crystal	space group	system	experiment	functional	volume [A^3/atom]
Li2GeSSe2	Cmc21	-	-	optB88-vdW	23.0
Ga4AlPSb4	R3m	-	-	r2SCAN meta-GGA	27.2
LiIr2AgO6	R3	-1% uniaxial strain along [11-20]	-	DFT (PBEsol)	10.5
monoclinic Ca2C3	C2/m	-	-	DFT (PBEsol)	14.2
triclinic SnAgF6	P-1	-	volume = 14.73 Å³/atom (diffraction)	r2SCAN meta-GGA	14.5
tetragonal CdLiCsTe2	I-4m2	-	-	HSE06 hybrid DFT	34.6
rhombohedral TcU3Tl3S8	R-3m	-	-	r2SCAN+rVV10	26.2
tetragonal W2CdSrO8	I-4	-	-	r2SCAN meta-GGA	13.6